PBEsol predicts that BZO [R-3] has an elastic constant C44 of 37.24 GPa, an isotropic Poisson ratio (VRH) of 0.327, a longitudinal wave velocity of the polycrystalline aggregate of 5.325 km/s, a S-wave velocity of the polycrystalline material of 2.702 km/s and a θD from elastic constants of 357.0 K. As measured, BaZrO3 (Pm-3m) has a Poisson's ratio of 0.31 and a Debye temperature of 544 K (from elastic constants, ultrasonic pulse echo). PET-OMAD-S (machine-learned potential) gives Nb3Ir2 intermetallic [P4/mmm] an elastic constant C44 of 56.37 GPa, an isotropic Poisson ratio (VRH) of 0.378, a longitudinal wave velocity of the polycrystalline aggregate of 4.671 km/s, a S-wave velocity of the polycrystalline material of 2.066 km/s and a θD from elastic constants of 275.1 K. When Nb0.6Ir0.4 (alloy) is measured, the Debye temperature is 371 K. LDA gives LiHfIrSn intermetallic [F-43m] an elastic constant C44 of 122.0 GPa, an isotropic Poisson ratio (VRH) of 0.288, a longitudinal wave velocity of the polycrystalline aggregate of 4.792 km/s, a S-wave velocity of the polycrystalline material of 2.616 km/s and a θD from elastic constants of 345.1 K. LDA gives LiRhNiGa [F-43m] an elastic constant C44 of 98.28 GPa, an isotropic Poisson ratio (VRH) of 0.306, a longitudinal wave velocity of the polycrystalline aggregate of 5.633 km/s, a S-wave velocity of the polycrystalline material of 2.976 km/s and a θD from elastic constants of 438.5 K. SevenNet-0 (machine-learned potential) predicts that Pt7Ni2 [P-31m] has an elastic constant C44 of 42.52 GPa, an isotropic Poisson ratio (VRH) of 0.382, a longitudinal wave velocity of the polycrystalline aggregate of 3.944 km/s, a S-wave velocity of the polycrystalline material of 1.726 km/s and a θD from elastic constants of 236.4 K. SevenNet-l3i5 (machine-learned potential) predicts that Hg4ZnSeTe4 [R3m] has an elastic constant C44 of 10.77 GPa, an isotropic Poisson ratio (VRH) of 0.343, a longitudinal wave velocity of the polycrystalline aggregate of 2.749 km/s, a S-wave velocity of the polycrystalline material of 1.345 km/s and a θD from elastic constants of 138.6 K. MACE-MPA-0 (machine-learned potential) gives Ti2FeNi9 [P4/mmm] an elastic constant C44 of 124.6 GPa, an isotropic Poisson ratio (VRH) of 0.290, a longitudinal wave velocity of the polycrystalline aggregate of 6.413 km/s, a S-wave velocity of the polycrystalline material of 3.489 km/s and a θD from elastic constants of 511.8 K. MACE-MPA-0 (machine-learned potential) gives Ge4Sn2SeTe5 [P3m1] an elastic constant C44 of 12.09 GPa, an isotropic Poisson ratio (VRH) of 0.304, a longitudinal wave velocity of the polycrystalline aggregate of 2.785 km/s, a S-wave velocity of the polycrystalline material of 1.478 km/s and a θD from elastic constants of 159.5 K. PBEsol gives NaTlSe2 [R-3m] an elastic constant C44 of 19.38 GPa, an isotropic Poisson ratio (VRH) of 0.301, a longitudinal wave velocity of the polycrystalline aggregate of 3.058 km/s, a S-wave velocity of the polycrystalline material of 1.633 km/s and a θD from elastic constants of 185.7 K. PBEsol gives WCo2 intermetallic [Fd-3m] an elastic constant C44 of 184.7 GPa, a maximum atom-resolved spin moment of 0.159 Bohr magnetons, an isotropic Poisson ratio (VRH) of 0.282, a longitudinal wave velocity of the polycrystalline aggregate of 6.103 km/s, a S-wave velocity of the polycrystalline material of 3.361 km/s and a θD from elastic constants of 492.7 K. PBEsol gives TiZr3S6Se2 [R-3m] an elastic constant C44 of 27.55 GPa, an isotropic Poisson ratio (VRH) of 0.240, a longitudinal wave velocity of the polycrystalline aggregate of 4.368 km/s, a S-wave velocity of the polycrystalline material of 2.554 km/s and a θD from elastic constants of 299.7 K. PET-MAD-S 1.6 (machine-learned potential) gives RbIn2BiI6 [R3] an elastic constant C44 of 5.31 GPa, an isotropic Poisson ratio (VRH) of 0.398, a longitudinal wave velocity of the polycrystalline aggregate of 1.708 km/s, a S-wave velocity of the polycrystalline material of 0.702 km/s and a θD from elastic constants of 65.08 K.